First-principles data

Crystal & Symmetry & System & experiment & Method & Result \\
\hline
YbPuO4 & R-3m & - & - & r2SCAN & electron band mass 16.00 m₀ \\
Rb3WO3F3 & R3 & - & - & PBEsol & cell parameter a 6.441 Å; c-axis lattice parameter 15.78 Å; ρ 4.791 g/cc; average nearest-neighbor distance 2.176 Å; average distance between Rb and its 6 nearest neighbours 2.844 Å \\
Au8Zn & Immm & - & - & r2SCAN & single-crystal elastic constant C44 10.5 GPa; single-crystal elastic constant C55 24.0 GPa; single-crystal elastic constant C66 22.9 GPa \\
VWIr$_2$ & #65 & - & - & r2SCAN & absorption cross section per unit volume of a small sphere in water from 400 to 700 nm 7.9 μm²/μm³; absorption cross section per unit volume of a small sphere in water from 700 to 1350 nm 4.9 μm²/μm³ \\
Sc$_3$HfZn$_2$ & #123 & - & - & r2SCAN & main component V$_{zz}$ of the EFG tensor at Hf 3.83 ×10²¹ V/m²; asymmetry parameter of the electric field gradient at Hf 0.00; magnitude of C$_Q$(Hf) 312 MHz; highest Hf NQR frequency 66.9 MHz; main component V$_{zz}$ of the EFG tensor at Zn -0.93 ×10²¹ V/m²; asymmetry parameter of the electric field gradient at Zn 0.00 \\
spinel CuCo$_2$Se$_4$ & #227 & - & - & r2SCAN & λ at the reflectance dip 410 nm; reflectivity at the dip 40 % \\
LaAgSe$_2$ & #113 & - & - & r2SCAN+rVV10 & single-crystal elastic constant C11 76.4 GPa; single-crystal elastic constant C12 51.1 GPa; single-crystal elastic constant C13 42.3 GPa; single-crystal elastic constant C33 73.9 GPa; single-crystal elastic constant C44 17.1 GPa; single-crystal elastic constant C66 39.2 GPa \\
MgZnO2 & P4/mmm & at 10 GPa & MgZnO2 (alloy, P63mc): band gap = 4.5 eV (film) & DD-r2SCANH & calculated minimum direct energy gap 6.348 eV \\
LaAl3O6 & C2/c & electrons & - & HSE06 + SOC & Seebeck coefficient α for a doping density of 1e+18/cm³ at 600 K -473 μV K⁻¹; Seebeck coefficient α for a doping density of 1e+19/cm³ at 600 K -278 μV K⁻¹; Seebeck coefficient α for a doping density of 1e+20/cm³ at 600 K -114 μV K⁻¹ \\
2H-molybdenum disulfide & - & nearest-neighbor P$_{S}$–Cl$_{S}$ pair & - & r2SCAN & ΔE relative to the closest pair (lowest found, q = 0, d = 4.44 Å) 0.00 eV; ΔE relative to the closest pair (lowest found, q = 0, d = 4.77 Å) 0.28 eV \\
BaPb2C2O6F2 & R-3m & - & volume = 14.03 Å³/atom (293 K, diffraction) & rVV10 & cell volume per atom 14 Å³ per atom \\
Bi$_3$O$_4$Cl & #15 & - & volume = 18.66 Å³/atom (293 K, diffraction) & PBEsol & cell volume per atom 18 Å³ per atom \\